| Formula | Symmetry | System | Theory | Remark | Result | experimental value |
|---|---|---|---|---|---|---|
| C4H14Br2N2 | P21/c | - | r²SCAN+rVV10 | - | gap slope with pressure 158 meV/GPa; calculated gap slope with log volume -2.42 eV; calculated least direct gap slope with log volume -2.68 eV; hydrostatic bulk modulus 15.3 GPa | - |
| Dy5Hg2Sn | I4/mcm | - | DFT-r2SCAN | 4f levels left out | calculated band gap 0.00 eV | - |
| β-K2SO4-type Cs2ZnCl4(0 0 1) | - | terminated by Cs over 2 Cl, from the bulk band edges | DFT-HSE06 | - | surface electron affinity 0.96 eV | - |
| Ti2SiN | P63/mmc | - | DFT-r2SCAN | metallic, and in good metals electrons carry most of the heat | electronic thermal conductivity by Wiedemann Franz at 300 K 57 W/(m K); bulk over shear modulus 1.58; longitudinal sound speed 8.73 km/s; transverse sound speed 5.11 km/s; mean sound speed 5.66 km/s; Debye temperature 732 K; minimum lattice thermal conductivity 2.0 W/(m K) | - |
| Ti5CrFe4 | P4/mmm | - | DFT-r2SCAN | - | net moment 0.14 μB/atom | - |
| L12 Pt3Ag | Pm-3m | under uniaxial strain of -0.8% in the [001] direction | DFT-HSE06 | - | mean Fermi velocity 5.518 10⁵ m/s; energy relative to the unstrained cell 0.319 meV/atom; uniaxial stress, positive in tension -0.775 GPa | - |
| Nb2CoSi2(0 1 0) | C2/m | 5.5 Å thick | DFT-PBEsol | - | surface energy 3.00 J/m2 | - |
| InSiO3 | P-31m | carbon-for-oxygen substitution (CO) | DFT-HSE06 | - | transition level above valence band (+4/+2) 1.46 eV; transition level below conduction band (+4/+2) 2.89 eV; transition level above valence band (+2/0) 2.09 eV; transition level below conduction band (+2/0) 2.26 eV; transition level above valence band (0/-1) 2.17 eV; transition level below conduction band (0/-1) 2.18 eV | - |
| HfTiSnS6 | R-3 | ordering with R-3 symmetry, 0% of pairs unlike | r²SCAN+D3(BJ) | - | energy relative to the R3 order 4.511 meV/atom | - |
| Y2FeRu | I4/mmm | - | DFT-r2SCAN | - | energy of formation -0.05 eV/atom | - |
| Li4TaNb3O12 | R3 | hydrogen at an interstitial site (H_i) | DFT-HSE06 | - | emission width at 300 K (hole capture at charge 0) 0.46 eV | - |
| CrFe2Rh5 | Pbam | - | DFT-r2SCAN | - | field gradient Vzz (Cr) 0.82 ×10²¹ V/m²; field gradient's asymmetry (Cr) 0.36; quadrupole coupling size (Cr) 2.98 MHz; highest NQR line (Cr) 1.52 MHz; field gradient Vzz (Fe) -0.97 ×10²¹ V/m²; field gradient's asymmetry (Fe) 0.43 | - |
| Cu2GaAlTe4 | I-42m | - | r²SCAN+rVV10 | - | energy above hull 9 meV/atom; cohesive energy 3.48 eV/atom; density 5.65 g/cm³; formation energy with spin-orbit coupling -0.341 eV/atom | - |
| CdSe | P63mc | cadmium vacancy (VCd), Wyckoff 2b, x = 1/3, y = 2/3, z = 0.25, at the chemical potential limit most favourable to the defect | r²SCAN+rVV10 with HSE06 band edges | further charges may be stable | formation energy with Fermi level at valence band top (charge -2) 3.45 eV | - |
| La2Rh3As | R-3m | - | DFT-r2SCAN | - | electrons per atom (filled shells, As 4s) 1.5; band centre from the Fermi level (filled shells, As 4s) -12.10 eV; electrons per atom (filled shells, As 4p) 3.5; band centre from the Fermi level (filled shells, As 4p) -4.45 eV | - |
| Ag3Au12Sn | P4/mmm | - | DFT-r2SCAN | - | mean interband ε2 from 800 to 2500 nm 29 | - |
| SnS2 | R-3m | lutetium-for-tin substitution (LuSn) (site 1 of 2), 1/12 substitution | DFT-PBEsol | doubtful | net spin moment of the cell 0.000 μB; largest spin moment on one atom 0.000 μB | - |
| V4O3F9 | P1 | - | r²SCAN+U | - | volume 12.6 Å³/atom | - |
| LaCoGa | P21/c | - | DFT-r2SCAN | - | mean Bader basin volume (La) 23.3 Å³; mean Bader basin volume (Co) 17.2 Å³; mean Bader basin volume (Ga) 21.6 Å³ | - |
| ScNi15Ge4 | P4/mmm | - | DFT-r2SCAN | - | states at the Fermi level 0.60 per eV per atom | - |
| V4AuC2Sb | P-6m2 | - | DFT-r2SCAN | - | magnetisation 0.059 T; spin polarisation at Fermi level 15 % | - |
| cubic LaFeO3 | Pm-3m | - | TM | - | density of states within about 0.2 eV of the Fermi level 0.536 states/eV per atom; spin polarisation near the Fermi level -66.92 %; largest spin moment on one atom 2.425 μB | LaFeO3 (orthorhombic perovskite, Pnma): ordered moment = 4.6 μB (for Fe) |
| Ba3SrIn | Pmma | - | DFT-r2SCAN | - | energy of formation -0.25 eV/atom | - |
| GaAsTe | Pnma | (001) surface | r²SCAN+rVV10 | - | surface energy 0.17 J/m2 | - |